Compound	Symmetry	Method	Remark	Result	lab value
Pd4CoY5	P4/mmm	PET-OMat-S (machine-learned potential)	-	Voigt–Reuss–Hill shear modulus 32.59 GPa; VRH Young's modulus 87.07 GPa; single-crystal elastic constant C11 135.7 GPa; single-crystal elastic constant C12 60.96 GPa; single-crystal elastic constant C13 66.79 GPa; single-crystal elastic constant C33 135.5 GPa	-
MnPtNi4	C2/m	MACE-MPA-0 (machine-learned potential)	-	Voigt–Reuss–Hill shear modulus 88.25 GPa; VRH Young's modulus 229.4 GPa; Poisson's ratio νH in the Hill approximation 0.300; isotropic aggregate VP 5.288 km/s; aggregate shear-wave velocity VS 2.828 km/s; Debye temperature ΘD from the average sound velocity 409.0 K	-
In2LuRbI6	R3	MACE-MPA-0 (machine-learned potential)	-	Voigt–Reuss–Hill shear modulus 2.16 GPa; VRH Young's modulus 5.95 GPa; single-crystal elastic constant C11 13.36 GPa; single-crystal elastic constant C12 10.25 GPa; single-crystal elastic constant C13 5.65 GPa; single-crystal elastic constant C33 7.74 GPa	-
Te2I	C2/m	PET-OMat-S+D3(BJ) (machine-learned potential)	-	Voigt–Reuss–Hill shear modulus 6.52 GPa; VRH Young's modulus 17.42 GPa; Poisson's ratio νH in the Hill approximation 0.336	-
ordered AlSe0.5S0.5	Cm	PET-OMat-S+D3(BJ) (machine-learned potential)	-	Voigt–Reuss–Hill shear modulus 14.67 GPa; VRH Young's modulus 36.09 GPa; Poisson's ratio νH in the Hill approximation 0.230	-
AuY2Mg	P4/mmm	MACE-MPA-0 (machine-learned potential)	-	Voigt–Reuss–Hill shear modulus 24.56 GPa; VRH Young's modulus 63.77 GPa; single-crystal elastic constant C11 87.42 GPa; single-crystal elastic constant C12 47.32 GPa; single-crystal elastic constant C13 42.37 GPa; single-crystal elastic constant C33 54.34 GPa	-
WGeSi	I4mm	MACE-MPA-0 (machine-learned potential)	-	Voigt–Reuss–Hill shear modulus 149.7 GPa; VRH Young's modulus 364.1 GPa; Poisson's ratio νH in the Hill approximation 0.216; isotropic aggregate VP 6.149 km/s; aggregate shear-wave velocity VS 3.702 km/s; Debye temperature ΘD from the average sound velocity 500.8 K	-
HfAg2MgTe4	I-42m	PET-MAD-S 1.6 (machine-learned potential)	-	Voigt–Reuss–Hill shear modulus 6.60 GPa; VRH Young's modulus 18.81 GPa; single-crystal elastic constant C11 47.49 GPa; single-crystal elastic constant C12 40.33 GPa; single-crystal elastic constant C13 39.50 GPa; single-crystal elastic constant C33 45.71 GPa	-
Al3Co8Fe4Si	Pm-3m	PET-OMat-S (machine-learned potential)	-	Voigt–Reuss–Hill shear modulus 96.53 GPa; VRH Young's modulus 250.1 GPa; single-crystal elastic constant C11 277.5 GPa; single-crystal elastic constant C12 166.6 GPa; single-crystal elastic constant C44 139.9 GPa; Poisson's ratio νH in the Hill approximation 0.295	-
NbVPt14	P-1	SevenNet-0 (machine-learned potential)	-	Voigt–Reuss–Hill shear modulus 47.27 GPa; VRH Young's modulus 132.7 GPa; Poisson's ratio νH in the Hill approximation 0.404; isotropic aggregate VP 3.931 km/s; aggregate shear-wave velocity VS 1.576 km/s; Debye temperature ΘD from the average sound velocity 212.3 K	-
Li2MgSiS2Te2	C2	PET-OMat-S (machine-learned potential)	-	Voigt–Reuss–Hill shear modulus 14.63 GPa; VRH Young's modulus 38.41 GPa; Poisson's ratio νH in the Hill approximation 0.313; isotropic aggregate VP 4.090 km/s; aggregate shear-wave velocity VS 2.135 km/s; Debye temperature ΘD from the average sound velocity 243.4 K	-
CaYPTe	R3m	GGA-PBEsol	-	Voigt–Reuss–Hill shear modulus 39.64 GPa; VRH Young's modulus 97.38 GPa; single-crystal elastic constant C11 113.3 GPa; single-crystal elastic constant C12 30.01 GPa; single-crystal elastic constant C13 37.97 GPa	-
AlGaBSb3	Cm	PET-OMAD-S (machine-learned potential)	-	Voigt–Reuss–Hill shear modulus 33.16 GPa; VRH Young's modulus 84.29 GPa; Poisson's ratio νH in the Hill approximation 0.271; empirical-model Hv 5.007 GPa; isotropic aggregate VP 4.462 km/s; aggregate shear-wave velocity VS 2.501 km/s	-
AlCuIrRu	P4mm	MACE-MPA-0 (machine-learned potential)	-	Voigt–Reuss–Hill shear modulus 94.10 GPa; VRH Young's modulus 245.1 GPa; single-crystal elastic constant C11 365.2 GPa; single-crystal elastic constant C12 115.8 GPa; single-crystal elastic constant C13 178.9 GPa; single-crystal elastic constant C33 217.7 GPa	-
ordered SnTe0.25Se0.25S1.5	R3m	optPBE-vdW	-	Voigt–Reuss–Hill shear modulus 21.71 GPa; VRH Young's modulus 54.41 GPa; highest Gamma-point phonon wavenumber of the calculated cell 284.3 cm⁻¹; Sn2SeS3–Sn2TeS3 mixing energy (R-3m endmembers as reference) 3.518 meV/atom; Poisson's ratio νH in the Hill approximation 0.253; isotropic aggregate VP 3.775 km/s	-
Ag3PS4	P-43m	BLYP	-	Voigt–Reuss–Hill shear modulus 11.26 GPa; VRH Young's modulus 30.90 GPa; single-crystal elastic constant C11 53.28 GPa; single-crystal elastic constant C12 33.45 GPa; single-crystal elastic constant C44 12.27 GPa	-
Cu2ScLaO4	P-3m1	MACE-MPA-0+D3(BJ) (machine-learned potential)	-	Voigt–Reuss–Hill shear modulus 30.07 GPa; VRH Young's modulus 83.13 GPa; single-crystal elastic constant C11 149.8 GPa; single-crystal elastic constant C12 75.64 GPa; single-crystal elastic constant C13 95.55 GPa; single-crystal elastic constant C33 282.8 GPa	-
MoTa7	P4/mmm	PET-OMat-S (machine-learned potential)	-	Voigt–Reuss–Hill shear modulus 31.01 GPa; VRH Young's modulus 88.24 GPa; single-crystal elastic constant C11 233.6 GPa; single-crystal elastic constant C12 172.1 GPa; single-crystal elastic constant C13 166.0 GPa; single-crystal elastic constant C33 235.4 GPa	-
Ga4ScLuS8	C2/m	PET-MAD-S 1.6 (machine-learned potential)	-	Voigt–Reuss–Hill shear modulus 27.33 GPa; VRH Young's modulus 72.61 GPa; Poisson's ratio νH in the Hill approximation 0.328; isotropic aggregate VP 4.969 km/s; aggregate shear-wave velocity VS 2.512 km/s; Debye temperature ΘD from the average sound velocity 305.4 K	-
ZnFrAs	P-6m2	PET-MAD-S 1.6 (machine-learned potential)	-	Voigt–Reuss–Hill shear modulus 19.87 GPa; VRH Young's modulus 50.18 GPa; single-crystal elastic constant C11 84.83 GPa; single-crystal elastic constant C12 27.00 GPa; single-crystal elastic constant C13 10.94 GPa; single-crystal elastic constant C33 59.28 GPa	-
Pt6TaMg	P4/mmm	EAM (force field)	-	Voigt–Reuss–Hill shear modulus 29.46 GPa; VRH Young's modulus 83.87 GPa; single-crystal elastic constant C11 195.9 GPa; single-crystal elastic constant C12 175.1 GPa; single-crystal elastic constant C13 173.1 GPa; single-crystal elastic constant C33 205.1 GPa	-
Sn2Co4Ru3	P-3m1	PET-OMat-S (machine-learned potential)	not the ground state	Voigt–Reuss–Hill shear modulus 45.79 GPa; VRH Young's modulus 126.6 GPa; single-crystal elastic constant C11 272.5 GPa; single-crystal elastic constant C12 177.4 GPa; single-crystal elastic constant C13 100.7 GPa; single-crystal elastic constant C33 314.0 GPa	-
Zr2La2O7	C2/m	r²SCAN	-	Voigt–Reuss–Hill shear modulus 23.32 GPa; VRH Young's modulus 64.90 GPa; Poisson's ratio νH in the Hill approximation 0.391; isotropic aggregate VP 5.245 km/s; aggregate shear-wave velocity VS 2.217 km/s	Zr2La2O7 (Fd-3m): Poisson's ratio 0.28, longitudinal speed of sound 6.371 km/s (polycrystal, 98.75% dense, ultrasonic reflection), transverse speed of sound 3.72 km/s (polycrystal, 98.75% dense, ultrasonic reflection); Zr2La2O7 (pyrochlore, Fd-3m): shear modulus 94.2 GPa (ceramic, 298 K, fully dense value, ultrasonic pulse-echo), Young's modulus 238.8 GPa (ceramic, 298 K, fully dense value, ultrasonic pulse-echo)
CdRhMg4	P4/mmm	PET-OMAD-S (machine-learned potential)	doubtful: it relaxed to a cell whose proportions differ from the given one's by over 8%	Voigt–Reuss–Hill shear modulus 28.47 GPa; VRH Young's modulus 73.63 GPa; single-crystal elastic constant C11 83.27 GPa; single-crystal elastic constant C12 61.96 GPa; single-crystal elastic constant C13 50.68 GPa; single-crystal elastic constant C33 59.92 GPa	-
SrMg2Au	Cmcm	MACE-MPA-0 (machine-learned potential)	-	Voigt–Reuss–Hill shear modulus 18.71 GPa; VRH Young's modulus 46.27 GPa; Poisson's ratio νH in the Hill approximation 0.236; isotropic aggregate VP 3.232 km/s; aggregate shear-wave velocity VS 1.899 km/s; Debye temperature ΘD from the average sound velocity 209.8 K	-
ordered Cd0.2Hg0.8Se0.6Te0.4	Imm2	Stillinger-Weber (force field)	-	Voigt–Reuss–Hill shear modulus 17.93 GPa; VRH Young's modulus 47.76 GPa; Poisson's ratio νH in the Hill approximation 0.332; isotropic aggregate VP 3.038 km/s; aggregate shear-wave velocity VS 1.524 km/s; Debye temperature ΘD from the average sound velocity 163.3 K	-
In3Pd4Hf	I4/mmm	SevenNet-0 (machine-learned potential)	doubtful: it relaxed to a cell whose proportions differ from the given one's by over 8%	Voigt–Reuss–Hill shear modulus 18.68 GPa; VRH Young's modulus 53.44 GPa; single-crystal elastic constant C11 157.0 GPa; single-crystal elastic constant C12 96.49 GPa; single-crystal elastic constant C13 136.2 GPa; single-crystal elastic constant C33 164.9 GPa	-
GaBSb2	P-4m2	optB88-vdW	-	Voigt–Reuss–Hill shear modulus 40.66 GPa; VRH Young's modulus 99.31 GPa; single-crystal elastic constant C11 117.2 GPa; single-crystal elastic constant C12 21.72 GPa; single-crystal elastic constant C13 37.39 GPa; single-crystal elastic constant C33 107.1 GPa	-
Ta2NbGa2	P4/mbm	SevenNet-l3i5 (machine-learned potential)	-	Voigt–Reuss–Hill shear modulus 69.72 GPa; VRH Young's modulus 185.7 GPa; single-crystal elastic constant C11 265.8 GPa; single-crystal elastic constant C12 137.1 GPa; single-crystal elastic constant C13 152.1 GPa; single-crystal elastic constant C33 238.7 GPa	-
PdTeSe4	P2/m	PET-OMAD-S (machine-learned potential)	-	Voigt–Reuss–Hill shear modulus 16.61 GPa; VRH Young's modulus 41.75 GPa; highest Gamma-point phonon wavenumber of the calculated cell 206.8 cm⁻¹; Poisson's ratio νH in the Hill approximation 0.257; isotropic aggregate VP 2.720 km/s; aggregate shear-wave velocity VS 1.556 km/s	-
CdCu2GeS2Te2	C2	GGA-PBEsol	-	Voigt–Reuss–Hill shear modulus 24.72 GPa; VRH Young's modulus 65.80 GPa; Poisson's ratio νH in the Hill approximation 0.331; isotropic aggregate VP 4.170 km/s; aggregate shear-wave velocity VS 2.096 km/s; Debye temperature ΘD from the average sound velocity 245.0 K	-
TaCuAuAgTe4	P222	PET-MAD-S 1.6 (machine-learned potential)	-	Voigt–Reuss–Hill shear modulus 13.83 GPa; VRH Young's modulus 35.56 GPa; Poisson's ratio νH in the Hill approximation 0.285; isotropic aggregate VP 2.514 km/s; aggregate shear-wave velocity VS 1.378 km/s; Debye temperature ΘD from the average sound velocity 146.9 K	-